DFT results

| Compound | Symmetry | Case | Functional | Electronic heat capacity coefficient γ [mJ/(mol K²)] | experiment |
|---|---|---|---|---|---|
| BaMoN2 | P4/nmm | on the lattice of BaSnN2 | PBEsol+DMFT | 15.148 | - |
| C₄Hf₂TaV₃ | P-3m1 | - | PBEsol+DMFT | 32.45 | - |
| AlB₄Ti | P6/mmm | 1/1 superlattice | PBEsol+DMFT | 4.512 | - |
| Hf2CrRh | P4/mmm | - | PBEsol+DMFT | 11.816 | - |
| Ir₃Mn | Cmcm | - | PBEsol+DMFT | 15.848 | - |
| RuCoNi2Si8 | R-3m | at 3 GPa | PBEsol+DMFT | 7.24 | - |
| NiSi₂Zr₂ | Immm | - | PBEsol+DMFT | 8.980 | - |
| AsMgNi₂ | Cmcm | - | PBEsol+DMFT | 5.464 | - |
| Ni₃Sn | P6₃/mmc | - | PBEsol+DMFT | 7.272 | Sommerfeld coefficient 9 mJ/(mol K²) (from the heat capacity, on a polycrystal) |
| S₈Ta₂VW | Imm2 | - | PBEsol+DMFT | 18.79 | - |
| Rh₂TaW₃ | Fmm2 | - | PBEsol+DMFT | 14.700 | - |
| Hf₂NiSbTi₄ | Pm | +1.6% (100) biaxial strain | PBEsol+DMFT | 18.112 | - |
| ZrVS3Se | P3m1 | - | PBEsol+DMFT | 34.320 | - |
| B₂CoNi | Pmn2₁ | - | PBEsol+DMFT | 4.196 | - |
| cubic perovskite NbO₃Sr | Pm-3m | +1.6% biaxial strain parallel to (111), zero out-of-plane strain | PBEsol+DMFT | 4.515 | - |
| PdSb₃Zr₂ | P-4m2 | +1.5% (001) biaxial strain | PBEsol+DMFT | 6.780 | - |
| W2Fe3As | P63/mmc | on the lattice of W2Fe3P | PBEsol+DMFT | 29.736 | - |
| (0 0 1) IrRu surface | Pmma | t_film = 4.7 Å | PBEsol+DMFT | 4.734 | - |
| HfZr3Co4Pd4In4 | P-43m | on the lattice of HfZr3Co4Ni4In4 | PBEsol+DMFT | 68.18 | - |
| CoMnSi₂ | C2/m | - | PBEsol+DMFT | 2.824 | - |
| Ag₂Ni₅ | I4/mmm | - | PBEsol+DMFT | 120.26 | - |
| AsRu₆Ti₅ | - | (001) slab, ~13 Å thick, indexed on the ordered crystal's axes, outermost Ti replaced by Hf | PBEsol+DMFT | 19.50 | - |
| ScTiAl6 | P4/mmm | - | PBEsol+DMFT | 6.512 | - |
| C₄MoSiW₂ | P3m1 | ordered, space group P3m1, 20% unlike pairs | PBEsol+DMFT | 8.752 | - |
| MoO₂V | R-3m | - | PBEsol+DMFT | 8.832 | - |
| GePdY₂ | Amm2 | - | PBEsol+DMFT | 4.400 | - |
| Al₃Co₄Ta | I4/mmm | - | PBEsol+DMFT | 39.344 | - |
| MoOs3 | Pmmn | - | PBEsol+DMFT | 7.512 | - |
| CaMn₄P₄Sr | Cmmm | - | PBEsol+DMFT | 93.25 | - |
| Ni2Ga2Al | P-3m1 | +1% biaxial strain in the (0001) plane | PBEsol+DMFT | 3.705 | - |
| LaNi₂P₂ | I4/mmm | - | PBEsol+DMFT | 4.845 | Sommerfeld coefficient 7.4 mJ/(mol K²) (at low temperatures, from the heat capacity, on a polycrystal) |
| Pd₃Sn | Fm-3m | - | PBEsol+DMFT | 3.508 | - |